Simulation summary

We ran r²SCAN on GaAgCaF6 (space group P-31c, No. 163) and found that its mean Bader basin volume V_Bader of Ag is 20.7 Å^3, its mean Bader basin volume V_Bader of Ca is 12.4 Å^3, its mean Bader basin volume V_Bader of Ga is 6.5 Å^3 and its mean Bader basin volume V_Bader of F is 15.1 Å^3.

We ran r²SCAN on NaCa2InF8 (space group Pmmm) and found that its 5s orbital population per In atom (occupied states) is 0.4, its occupied In 5s band centre relative to the VBM is -5.13 eV, its 5p orbital population per In atom (occupied states) is 0.5, its occupied In 5p band centre relative to the VBM is -3.65 eV, its 2p orbital population per F atom (occupied states) is 5.7 and its occupied F 2p band centre relative to the VBM is -2.03 eV.

When GaCdON (space group Pca2_1, No. 29) is calculated with r²SCAN (remark: signs depend on the cell's orientation), the Pockels coefficient r33 is 3.73 pm/V, the Pockels coefficient r13 is -1.47 pm/V, the Pockels coefficient r42 is 0.68 pm/V, the Pockels coefficient r51 is -0.63 pm/V and the Pockels coefficient r23 is 0.39 pm/V.

We ran HSE on SnSr2O4 (space group P2_1/c, No. 14) and found that its calculated min. direct gap is 4.106 eV. As measured, SnSr2O4 (Cmce) has an optical gap of 4.6 eV (roughly, at an unstated temperature, by optical absorption).